hexagonal ScAl$_3$O$_3$N$_2$ (No. 194) / DFT (r2SCAN) / density: 3.59 g/cm³ / energy above competing phases: 48 meV/atom / cohesive energy: 6.32 eV/atom
monoclinic Pb$_6$SeTe$_5$ (No. 10) / DFT (LDA) (remark: doubtful: it includes the strain energy of another functional's geometry) / energy of formation: -0.4 eV per atom
rhombohedral Si$_7$P$_3$H$_{13}$ (No. 146) / DFT (r2SCAN) / density: 0.94 g/cm³ / energy above competing phases: 19 meV/atom / cohesive energy: 3.21 eV/atom
wurtzite ZnS (P63mc), +1% uniaxial strain along [0001] / DFT (PBEsol) / transverse speed of sound in a polycrystal: 2.849 km/s / elastic Debye temperature: 353.8 K [observed: unstrained ZnS (F-43m): transverse speed of sound 2.78 km/s (from the shear modulus and density); unstrained ZnS (zincblende, F-43m): Debye temperature 315 K]
trigonal GaBP$_2$ (No. 156), biaxially strained by +1% in the (0001) plane / DFT (PBEsol) / elastic constant C33: 301.3 GPa / elastic constant C44: 65.54 GPa / energy relative to the unstrained cell: 2.223 meV/atom / mean in-plane stress, positive in tension: 2.544 GPa / Poisson's ratio (Hill average): 0.199 / longitudinal speed of sound in a polycrystal: 7.501 km/s
NaCoO2 (Fd-3m) / DFT (r2SCAN) / density: 5.20 g/cm³ / energy above competing phases: 40 meV/atom / cohesive energy: 4.42 eV/atom
hexagonal Zr$_5$Pd$_3$H (No. 193) / DFT (r2SCAN) / volume: 18 Å³ per atom
trigonal NaMnTe$_2$ (No. 164) / DFT (r2SCAN) / density: 5.10 g/cm³ / energy above competing phases: 33 meV/atom / cohesive energy: 2.93 eV/atom / states at Fermi level: 0.54 per eV per atom [observed: NaMnTe2 (P3m1): density 4.068 g/cm³ (single crystal, X-ray density, single-crystal X-ray diffraction)]